* Sn₃HfO₈ in Immm: r2SCAN lowest optical phonon at the zone centre (negative if imaginary) 73.93 cm⁻¹, mean lattice thermal conductivity at 300 K 27.73 W/(m K), mean lattice thermal conductivity at 300 K with a single isotope of each element 28.56 W/(m K)
* ScAuGa in P-62m: HSE06 formation energy -0.81 eV per atom
* CaPdAgSn in F4̄3m: r2SCAN volume 20.2 Å³ per atom
* Ag₄HfTe₄ in I4̄2m: r²SCAN+rVV10 distance to the next valence band 0.02 eV
* Cs4BiAsO5 in Cm: MACE-MPA-0+D3(BJ) (machine-learned potential) (remark: without LO-TO splitting) highest zone-center phonon frequency 704 cm⁻¹
* Gd₃CdAlS₇ in P6₃: r²SCAN shifted to the HSE06 gap refractive index at 589 nm (across c) 2.63, refractive index at 589 nm (along c) 2.65
* monoclinic Rb₂KYF₆: r2SCAN vibrational free energy (50 K) 33 meV/atom, vibrational free energy (100 K) 27 meV/atom, vibrational free energy (200 K) 6 meV/atom, vibrational free energy (298 K) -26 meV/atom, vibrational free energy (600 K) -167 meV/atom, vibrational free energy (1000 K) -412 meV/atom
* Na₃LuBrCl₅ in P1: r2SCAN hole mass (harmonic mean over directions) 2.266 m_e
* YPd2P2 in I4/mmm: r2SCAN permittivity at 633 nm (ε1) 1.4, permittivity at 633 nm (ε2) 12
* Al₂SiO₅ in C2/c: HSE06 calculated least direct gap 7.93 eV [measured: Al2SiO5 (Pnma): band gap = 9.1 eV (single crystal, XPS valence edge plus core-level electron energy loss onset)]
* Cd4Te3S in Pmm2, holes: r²SCAN + SOC (remark: The undoped crystal's own electrons and holes change the coefficient by 10 μV/K or more up to 10¹⁸ per cm³ at 900 K, and the second set's often at heavier doping and lower temperature too. Those values hang on the gap, and on giving electrons and holes the same relaxation time. r2SCAN usually makes a gap too narrow. HSE06 gives these bands a gap of 1.15 eV) Seebeck coefficient at 600 K (doping 1e+18 per cm³) 554 μV/K, Seebeck coefficient at 600 K (doping 1e+19 per cm³) 360 μV/K, Seebeck coefficient at 600 K (doping 1e+20 per cm³) 183 μV/K, Seebeck coefficient at 600 K (doping 1e+21 per cm³) 54 μV/K
* C12H20CuN10O6 in P-1: r²SCAN+rVV10 shifted to the HSE06 gap refractive index at long wavelengths 1.69, electronic permittivity 2.86, refractive index at 589 nm 1.72, birefringence at long wavelengths 0.338, birefringence at 589 nm 0.361, Abbe number 39